Computed values

formula; symmetry; theory; mean atomic volume [Å³ per atom]; measured
GaZnPt4Si; P4/mmm; GGA-PBEsol; 14.7; -
Li8SnSi; I41/a; r²SCAN; 16.8; -
Ni4MnO5; I4/m; r2SCAN+rVV10; 9.2; -
ZrBaSe3; Pm-3m; r2SCAN+rVV10; 28.7; -
RbNaMg2F6; I4mm; GGA-PBEsol; 12.8; -
NbTaP2; Pc; GGA-PBE; 15.9; -
ZrScN2; P4/mmm; r²SCAN; 11.7; -
OsYSi; P-62m; r²SCAN; 17.5; -
NiCuZn; P4mm; r²SCAN; 11.6; -
black As; -; GGA-PBE; 24.8; volume 22.13 Å³/atom (diffraction)
VTi2C3; P-3m1; r²SCAN; 9.7; -
tetragonal SrC2; I4/mmm; CHGNet 0.3.0 (machine-learned potential); 19.3; volume 19.09 Å³/atom (diffraction)